Ti2PdSi2 (P4/mbm)
functional: HSE06
calculated band gap: 0.00 eV

SnCoTcTi(110) surface (F-43m), 4.3 Å thick film
functional: r2SCAN
remark: doubtful
work function: 4.16 eV

BaN$_2$Br$_2$ (P-3m1)
functional: r2SCAN+rVV10
energy above hull: 66 meV/atom
cohesive energy: 4.44 eV/atom
density: 3.30 g/cm³

Ti$_2$Ca$_3$O$_7$ (Cmc2$_1$)
functional: HSE06
calculated least direct gap: 4.11 eV
calculated band gap with spin-orbit coupling: 4.06 eV
expt.: band gap = 3.94 eV (single crystal, 300 K, optical absorption)

Cr4Al (I4/m)
functional: OFR2
formation energy: -0.04 eV per atom

BaSrPb2I8 (P2/m)
functional: r2SCAN+rVV10
nearest neighbours (Pb–I): 3.22 Å
nearest neighbours (Sr–I): 3.25 Å
nearest neighbours (Ba–I): 3.40 Å

Pr3Ni4Ga2 (C2/m)
functional: r2SCAN
formation energy: -0.47 eV per atom

AlInSr (Pnma)
functional: r2SCAN
colour CIELAB (L*): 82
colour CIELAB (a*): -3
colour CIELAB (b*): 0.00
colour CIELAB (C*): 3

Al$_8$Mg (I4/mmm)
functional: r2SCAN
mean interband ε2 from 800 to 2500 nm: 60

In$_2$BiSe$_4$ (P4/nnc), substitutional N impurity at the Se site ($\mathrm{N_{Se}}$)
functional: r2SCAN+rVV10 with HSE06 band edges
remark: further charges may be stable
transition level above valence band (+1/-1): 0.56 eV
transition level below conduction band (+1/-1): 1.73 eV

Cmce P(010) on P63/mmc MoSe2(0001)
functional: r2SCAN+rVV10 with HSE06 band edges
valence offset (film less substrate): 0.873 eV
conduction offset (film less substrate): -0.136 eV

orthorhombic Bi$_2$Se$_3$ (Pnma), calculated at 300 K
functional: r2SCAN+rVV10
lattice thermal conductivity (b): 1.4 W/(m K)
expt.: Bi2Se3 (R-3m): thermal conductivity = 1.74 W/(m K) (in the basal plane, 300 K, less the electrons' part, lattice part)